{"compound": "ordered CdS0.25Se0.75", "space_group": "#25", "method": "MACE-MPA-0 (machine-learned potential)", "Voigt–Reuss–Hill shear modulus [GPa]": 12.99, "Young's modulus (Voigt–Reuss–Hill average) [GPa]": 35.28, "VRH Poisson's ratio": 0.358, "polycrystalline longitudinal sound velocity [km/s]": 3.389, "v_t (polycrystal) [km/s]": 1.595, "Θ_D (elastic) [K]": 173.6}
{"compound": "cadmium magnesium telluride Cd5Mg2Te7", "space_group": "#160", "method": "MACE-MPA-0 (machine-learned potential)", "Voigt–Reuss–Hill shear modulus [GPa]": 11.78, "Young's modulus (Voigt–Reuss–Hill average) [GPa]": 31.54, "c11 [GPa]": 52.34, "c12 [GPa]": 24.84, "c13 [GPa]": 20.95, "c33 [GPa]": 55.51}
{"compound": "Ti5Fe", "space_group": "Cmmm", "method": "PBEsol", "Voigt–Reuss–Hill shear modulus [GPa]": 56.64, "Young's modulus (Voigt–Reuss–Hill average) [GPa]": 149.1, "VRH Poisson's ratio": 0.316, "polycrystalline longitudinal sound velocity [km/s]": 6.260, "v_t (polycrystal) [km/s]": 3.245, "Θ_D (elastic) [K]": 436.6}
{"compound": "Ca-Pd-Au compound Ca2PdAu", "space_group": "#225", "method": "PET-OMAD-S (machine-learned potential)", "Voigt–Reuss–Hill shear modulus [GPa]": 23.93, "Young's modulus (Voigt–Reuss–Hill average) [GPa]": 63.06, "c11 [GPa]": 82.21, "c12 [GPa]": 45.40, "c44 [GPa]": 28.52, "VRH Poisson's ratio": 0.318}
{"compound": "Mn-Co-Pd compound MnCo2Pd", "space_group": "#99", "method": "PET-OMat-S (machine-learned potential)", "Voigt–Reuss–Hill shear modulus [GPa]": 57.75, "Young's modulus (Voigt–Reuss–Hill average) [GPa]": 154.3, "c11 [GPa]": 239.3, "c12 [GPa]": 66.38, "c13 [GPa]": 155.6, "c33 [GPa]": 211.3}
{"compound": "rubidium rhodium oxide RbRhO2", "space_group": "#166", "method": "LDA", "Voigt–Reuss–Hill shear modulus [GPa]": 81.82, "Young's modulus (Voigt–Reuss–Hill average) [GPa]": 207.0, "c11 [GPa]": 304.5, "c12 [GPa]": 87.78, "c13 [GPa]": 85.01}
{"compound": "Li7Zn", "space_group": "Fm-3m", "method": "PET-OMAD-S (machine-learned potential)", "Voigt–Reuss–Hill shear modulus [GPa]": 10.07, "Young's modulus (Voigt–Reuss–Hill average) [GPa]": 25.86, "c11 [GPa]": 26.32, "c12 [GPa]": 16.78, "c44 [GPa]": 16.52, "VRH Poisson's ratio": 0.284}
{"compound": "Zn3S2Te", "space_group": "I-4m2", "method": "PET-OMat-S (machine-learned potential)", "Voigt–Reuss–Hill shear modulus [GPa]": 26.99, "Young's modulus (Voigt–Reuss–Hill average) [GPa]": 69.93, "c11 [GPa]": 105.3, "c12 [GPa]": 22.44, "c13 [GPa]": 44.83, "c33 [GPa]": 78.44}
{"compound": "niobium ruthenium germanide Nb2Ru3Ge2", "space_group": "#160", "method": "PET-OMat-S (machine-learned potential)", "Voigt–Reuss–Hill shear modulus [GPa]": 77.21, "Young's modulus (Voigt–Reuss–Hill average) [GPa]": 205.6, "c11 [GPa]": 319.6, "c12 [GPa]": 153.3, "c13 [GPa]": 147.8, "c33 [GPa]": 296.8}
{"compound": "strontium carbonate", "space_group": "#11", "method": "MACE-MPA-0 (machine-learned potential)", "Voigt–Reuss–Hill shear modulus [GPa]": 24.06, "Young's modulus (Voigt–Reuss–Hill average) [GPa]": 63.64, "Γ-point frequency of the computational cell's topmost phonon branch [cm⁻¹]": 1418, "VRH Poisson's ratio": 0.323, "polycrystalline longitudinal sound velocity [km/s]": 5.125, "v_t (polycrystal) [km/s]": 2.622, "experiment": "SrCO3 (Pnma): longitudinal speed of sound = 5.3 km/s (isotropic average from Brillouin elastic constants), transverse speed of sound = 2.8 km/s (isotropic average from Brillouin elastic constants); SrCO3 (strontianite (aragonite type), Pnma): shear modulus = 32 GPa (single crystal, 298 K, aggregate from single-crystal stiffnesses, Brillouin spectroscopy)"}
{"compound": "Fe-Pd compound Fe3Pd4", "space_group": "#146", "method": "MACE-MPA-0 (machine-learned potential)", "Voigt–Reuss–Hill shear modulus [GPa]": 53.29, "Young's modulus (Voigt–Reuss–Hill average) [GPa]": 143.9, "c11 [GPa]": 257.4, "c12 [GPa]": 113.0, "c13 [GPa]": 109.4, "c33 [GPa]": 268.0}
{"compound": "lead tin sulfide PbSnS3", "space_group": "#63", "method": "PET-MAD-S 1.6 (machine-learned potential)", "Voigt–Reuss–Hill shear modulus [GPa]": 24.82, "Young's modulus (Voigt–Reuss–Hill average) [GPa]": 60.59, "VRH Poisson's ratio": 0.221, "polycrystalline longitudinal sound velocity [km/s]": 3.426, "v_t (polycrystal) [km/s]": 2.051, "Θ_D (elastic) [K]": 235.0}
{"compound": "Cu-Ni compound Cu5Ni3", "space_group": "#65", "method": "SevenNet-0 (machine-learned potential)", "Voigt–Reuss–Hill shear modulus [GPa]": 47.51, "Young's modulus (Voigt–Reuss–Hill average) [GPa]": 129.6, "VRH Poisson's ratio": 0.364, "polycrystalline longitudinal sound velocity [km/s]": 4.986, "v_t (polycrystal) [km/s]": 2.303, "Θ_D (elastic) [K]": 342.8}
{"compound": "Y6Al2N", "space_group": "Fm-3m", "method": "PET-OMAD-S (machine-learned potential)", "Voigt–Reuss–Hill shear modulus [GPa]": 41.65, "Young's modulus (Voigt–Reuss–Hill average) [GPa]": 102.4, "c11 [GPa]": 106.2, "c12 [GPa]": 41.69, "c44 [GPa]": 49.44, "VRH Poisson's ratio": 0.230}
{"compound": "Mo-Al-Cu compound MoAl3Cu2", "space_group": "#123", "method": "PET-MAD-S 1.6 (machine-learned potential)", "Voigt–Reuss–Hill shear modulus [GPa]": 54.78, "Young's modulus (Voigt–Reuss–Hill average) [GPa]": 145.2, "c11 [GPa]": 212.3, "c12 [GPa]": 94.87, "c13 [GPa]": 123.2, "c33 [GPa]": 148.6}
{"compound": "Sn4PtS3Se7", "space_group": "#8", "method": "rVV10", "Voigt–Reuss–Hill shear modulus [GPa]": 19.01, "Young's modulus (Voigt–Reuss–Hill average) [GPa]": 48.67, "VRH Poisson's ratio": 0.280}
{"compound": "ordered Ba0.5Sr0.5GeSe2", "space_group": "#10", "method": "PET-MAD-S 1.6 (machine-learned potential)", "Voigt–Reuss–Hill shear modulus [GPa]": 30.48, "Young's modulus (Voigt–Reuss–Hill average) [GPa]": 75.96, "VRH Poisson's ratio": 0.246, "polycrystalline longitudinal sound velocity [km/s]": 4.227, "v_t (polycrystal) [km/s]": 2.453, "Θ_D (elastic) [K]": 266.5}
{"compound": "Cu4Zr2Se5S", "space_group": "Cm", "method": "PET-OMAD-S+D3(BJ) (machine-learned potential)", "Voigt–Reuss–Hill shear modulus [GPa]": 29.60, "Young's modulus (Voigt–Reuss–Hill average) [GPa]": 77.35, "Γ-point frequency of the computational cell's topmost phonon branch [cm⁻¹]": 316.6, "enthalpy of mixing ΔH_mix from the C2/m end members Cu2ZrS3 and Cu2ZrSe3 [meV per atom]": 2.600, "VRH Poisson's ratio": 0.306, "polycrystalline longitudinal sound velocity [km/s]": 4.060}
{"compound": "ordered CuGaSe1.5Te0.5", "space_group": "#5", "method": "PBEsol", "Voigt–Reuss–Hill shear modulus [GPa]": 29.45, "Young's modulus (Voigt–Reuss–Hill average) [GPa]": 76.99, "VRH Poisson's ratio": 0.307, "polycrystalline longitudinal sound velocity [km/s]": 4.284, "v_t (polycrystal) [km/s]": 2.260, "Θ_D (elastic) [K]": 265.6}
{"compound": "aluminum zirconium oxide Al2ZrO5", "space_group": "#63", "method": "rigid-ion Morse (force field)", "Voigt–Reuss–Hill shear modulus [GPa]": 76.10, "Young's modulus (Voigt–Reuss–Hill average) [GPa]": 202.6, "VRH Poisson's ratio": 0.331, "polycrystalline longitudinal sound velocity [km/s]": 8.508, "v_t (polycrystal) [km/s]": 4.273, "Θ_D (elastic) [K]": 637.4}
{"compound": "Cd7HgSe8", "space_group": "P3m1", "method": "PBEsol", "Voigt–Reuss–Hill shear modulus [GPa]": 14.81, "Young's modulus (Voigt–Reuss–Hill average) [GPa]": 40.56, "c11 [GPa]": 72.81, "c12 [GPa]": 44.51, "c13 [GPa]": 37.30}
{"compound": "AuCu7", "space_group": "Fm-3m", "method": "PET-OMat-S (machine-learned potential)", "Voigt–Reuss–Hill shear modulus [GPa]": 43.15, "Young's modulus (Voigt–Reuss–Hill average) [GPa]": 117.6, "c11 [GPa]": 173.4, "c12 [GPa]": 127.0, "c44 [GPa]": 65.32, "VRH Poisson's ratio": 0.362}
{"compound": "Ni-Cu-Sn compound Ni2Cu7Sn3", "space_group": "#44", "method": "MACE-MPA-0 (machine-learned potential)", "Voigt–Reuss–Hill shear modulus [GPa]": 38.36, "Young's modulus (Voigt–Reuss–Hill average) [GPa]": 104.0, "VRH Poisson's ratio": 0.356, "polycrystalline longitudinal sound velocity [km/s]": 4.351, "v_t (polycrystal) [km/s]": 2.058, "Θ_D (elastic) [K]": 285.8}
{"compound": "Al5As4Bi", "space_group": "I-4", "method": "GFN1-xTB (tight binding)", "Voigt–Reuss–Hill shear modulus [GPa]": 21.26, "Young's modulus (Voigt–Reuss–Hill average) [GPa]": 56.34, "c11 [GPa]": 77.60, "c12 [GPa]": 38.89, "c13 [GPa]": 44.37, "c33 [GPa]": 72.05}